Pd7As in Fm-3m by r²SCAN → energy above hull 90 meV/atom, cohesive energy 4.06 eV/atom, states at Fermi level 1.27 per eV per atom, unenhanced Sommerfeld coefficient 23.92 mJ/(mol K²), density 11.37 g/cm³
InGa2Al2Sb5 in I-4m2 by PET-OMAD-S (machine-learned potential) → lowest optical phonon at the zone centre (negative if imaginary) 38.86 cm⁻¹, mean linear thermal expansion coefficient at 300 K 1.549 10⁻⁶/K, mean Grüneisen parameter at 300 K 0.168, heat capacity at constant pressure at 300 K 234.9 J/(mol K), entropy at 298.15 K 386.5 J/(mol K)
orthorhombic perovskite calcium hafnate (CaHfO3) by r2SCAN, harmonic → ratio of the lowest phonon gap's upper edge to its lower (1 if there is no gap) by r2SCAN 1.2, zero-point energy by r2SCAN 60.0 meV per atom, vibrational entropy at 298 K by r2SCAN 106.0 J/(mol K); vs measured: standard entropy = 100.5 J/(mol K) (298 K)
Rh3PtBi4 in P2/m by r²SCAN → energy above hull 7 meV/atom, cohesive energy 4.10 eV/atom, states at Fermi level 0.61 per eV per atom, unenhanced Sommerfeld coefficient 11.52 mJ/(mol K²), density 12.94 g/cm³, formation energy with spin-orbit coupling -0.116 eV/atom
Ti4C3N in R-3m by r²SCAN → energy above hull 6 meV/atom, cohesive energy 7.04 eV/atom, states at Fermi level 0.18 per eV per atom, unenhanced Sommerfeld coefficient 3.36 mJ/(mol K²), density 5.03 g/cm³
BaIrP in P2_13 by r²SCAN → energy above hull 19 meV/atom, cohesive energy 5.27 eV/atom, states at Fermi level 0.28 per eV per atom, unenhanced Sommerfeld coefficient 2.01 mJ/(mol K²), density 8.72 g/cm³, formation energy with spin-orbit coupling -1.073 eV/atom
Mg2ZnAs2 in P3m1 by r²SCAN → isochoric heat capacity (50 K) 36.5 J/(mol K), isochoric heat capacity (100 K) 79.0 J/(mol K), isochoric heat capacity (200 K) 108.5 J/(mol K), isochoric heat capacity (298 K) 117.0 J/(mol K), isochoric heat capacity (600 K) 122.5 J/(mol K), isochoric heat capacity (1000 K) 124.0 J/(mol K)
W7Mo5 in C2/m by r²SCAN → energy above hull 6 meV/atom, cohesive energy 6.99 eV/atom, states at Fermi level 0.41 per eV per atom, unenhanced Sommerfeld coefficient 11.6 mJ/(mol K²), density 15.47 g/cm³, formation energy with spin-orbit coupling 0.005 eV/atom
SrRu2GeAs in I4mm, +2% biaxial strain in the (001) plane by PBEsol+DMFT → electronic heat capacity coefficient γ 6.170 mJ/(mol K²)
Ti4Mn3Fe in P4/mmm by r²SCAN → energy above hull 5 meV/atom, cohesive energy 4.28 eV/atom, states at Fermi level 0.74 per eV per atom, unenhanced Sommerfeld coefficient 14.08 mJ/(mol K²), density 6.32 g/cm³
MoReSi in P-62m by PBEsol+DMFT → electronic heat capacity coefficient γ 4.347 mJ/(mol K²)
MgCl2·H2O in Pnma by r2SCAN+rVV10 → vibrational entropy (50 K) 10.8 J/(mol K), vibrational entropy (100 K) 38.4 J/(mol K), vibrational entropy (200 K) 90.6 J/(mol K), vibrational entropy (298 K) 130.8 J/(mol K), vibrational entropy (600 K) 211.8 J/(mol K), vibrational entropy (1000 K) 276.6 J/(mol K); vs measured: standard entropy = 137.2 J/(mol K) for MgCl2(H2O)1 (298 K)
Cu4Mn13Al11Te32 in P-4 by r2SCAN+rVV10, quasi-harmonic to first order, at constant pressure, with the electrons' part, if any → heat capacity at constant pressure at 300 K by r2SCAN 1428 J/(mol K)
Y(CN2)F in P2_1/m by r²SCAN → isochoric heat capacity (50 K) 10.5 J/(mol K), isochoric heat capacity (100 K) 36.0 J/(mol K), isochoric heat capacity (200 K) 71.0 J/(mol K), isochoric heat capacity (298 K) 87.5 J/(mol K), isochoric heat capacity (600 K) 107.0 J/(mol K), isochoric heat capacity (1000 K) 116.0 J/(mol K)
V2Rh in C2/m by r²SCAN → energy above hull 87 meV/atom, cohesive energy 5.23 eV/atom, states at Fermi level 0.81 per eV per atom, unenhanced Sommerfeld coefficient 5.73 mJ/(mol K²), density 8.36 g/cm³
PrMnB4 in I4/mmm by r2SCAN, harmonic → ratio of the lowest phonon gap's upper edge to its lower (1 if there is no gap) by r2SCAN 1.07, zero-point energy by r2SCAN 85.2 meV per atom, vibrational entropy at 298 K by r2SCAN 89.4 J/(mol K)
HfZrVSe6 in R3, cell parameters taken from HfZrTaSe6 by PBEsol+DMFT → electronic heat capacity coefficient γ 54.765 mJ/(mol K²)
CaRhGe2 in Cmcm by r²SCAN → energy above hull 88 meV/atom, cohesive energy 4.48 eV/atom, states at Fermi level 0.40 per eV per atom, unenhanced Sommerfeld coefficient 3.80 mJ/(mol K²), density 6.35 g/cm³
ScV2 in I4/mmm by r²SCAN → energy above hull 104 meV/atom, cohesive energy 4.35 eV/atom, states at Fermi level 1.27 per eV per atom, unenhanced Sommerfeld coefficient 9.00 mJ/(mol K²), density 4.67 g/cm³
Tb3FeAlS7 in P6_3 by r²SCAN → vibrational entropy (50 K) 40 J/(mol K), vibrational entropy (100 K) 119 J/(mol K), vibrational entropy (200 K) 262 J/(mol K), vibrational entropy (298 K) 366 J/(mol K), vibrational entropy (600 K) 564 J/(mol K), vibrational entropy (1000 K) 714 J/(mol K)
LaMnGe2 in Cmcm by r²SCAN → energy above hull 15 meV/atom, cohesive energy 4.41 eV/atom, states at Fermi level 0.37 per eV per atom, unenhanced Sommerfeld coefficient 3.48 mJ/(mol K²), density 6.62 g/cm³
Ni2RhZn in I4/mmm by r²SCAN → energy above hull 85 meV/atom, cohesive energy 4.19 eV/atom, states at Fermi level 0.60 per eV per atom, unenhanced Sommerfeld coefficient 5.68 mJ/(mol K²), density 9.89 g/cm³
Fe5(PO4)4 in P-1 by harmonic phonons (r2SCAN+U, with PBEsol+U's Born charges) → ratio of the lowest phonon gap's upper edge to its lower (1 if there is no gap) by r2SCAN+U 1.04, zero-point energy by r2SCAN+U 87.4 meV per atom, vibrational entropy at 298 K by r2SCAN+U 425 J/(mol K), harmonic heat capacity at 298 K by r2SCAN+U 418 J/(mol K)
ZrO2 in P42/nmc, at 5 GPa by r²SCAN → entropy at 298.15 K 51.87 J/(mol K); vs measured: ZrO2 (monoclinic, P21/c) at ambient pressure: standard entropy = 50.32 J/(mol K) (298 K)
La2SbAs in R-3m by r2SCAN+rVV10 → energy above hull 16 meV/atom, cohesive energy 5.24 eV/atom, states at Fermi level 0.06 per eV per atom, unenhanced Sommerfeld coefficient 0.60 mJ/(mol K²), density 6.15 g/cm³, formation energy with spin-orbit coupling -1.665 eV/atom
IrAu2Zn8 in Immm by r²SCAN → energy above hull 5 meV/atom, cohesive energy 2.56 eV/atom, states at Fermi level 0.26 per eV per atom, unenhanced Sommerfeld coefficient 6.7 mJ/(mol K²), density 11.05 g/cm³, formation energy with spin-orbit coupling -0.220 eV/atom
ZrTi2Pd8 in C2/m by r²SCAN → energy above hull 65 meV/atom, cohesive energy 5.01 eV/atom, states at Fermi level 0.57 per eV per atom, unenhanced Sommerfeld coefficient 14.7 mJ/(mol K²), density 10.12 g/cm³
Pd8ZnAl2 in Immm by r²SCAN → energy above hull 40 meV/atom, cohesive energy 4.33 eV/atom, states at Fermi level 0.38 per eV per atom, unenhanced Sommerfeld coefficient 9.9 mJ/(mol K²), density 9.90 g/cm³
ScNi9Ge2 in P4/mmm by r²SCAN → energy above hull 30 meV/atom, cohesive energy 4.75 eV/atom, states at Fermi level 0.61 per eV per atom, unenhanced Sommerfeld coefficient 17.2 mJ/(mol K²), density 8.67 g/cm³
Mg2FeO4 in Cmmm by r2SCAN+U → isochoric heat capacity (50 K) 5.6 J/(mol K), isochoric heat capacity (100 K) 28.7 J/(mol K), isochoric heat capacity (200 K) 87.5 J/(mol K), isochoric heat capacity (298 K) 123.2 J/(mol K), isochoric heat capacity (600 K) 158.9 J/(mol K), isochoric heat capacity (1000 K) 168.7 J/(mol K)
Fe3CoB2 in Fmm2 by PBEsol+DMFT → electronic heat capacity coefficient γ 86.04 mJ/(mol K²)
Sr2FeMoO6 in Fm-3m by r²SCAN → energy above hull 0.0 meV/atom, cohesive energy 5.68 eV/atom, states at Fermi level 0.16 per eV per atom, unenhanced Sommerfeld coefficient 3.8 mJ/(mol K²), density 5.72 g/cm³; vs measured: Sr2FeMoO6 (I4/mmm): Sommerfeld coefficient = 11.5 mJ/(mol K²) (roughly, from 0.45 to 3 K, from the heat capacity, on a polycrystal); Sr2FeMoO6 (double perovskite, P4/mmm): density = 5714 kg/m³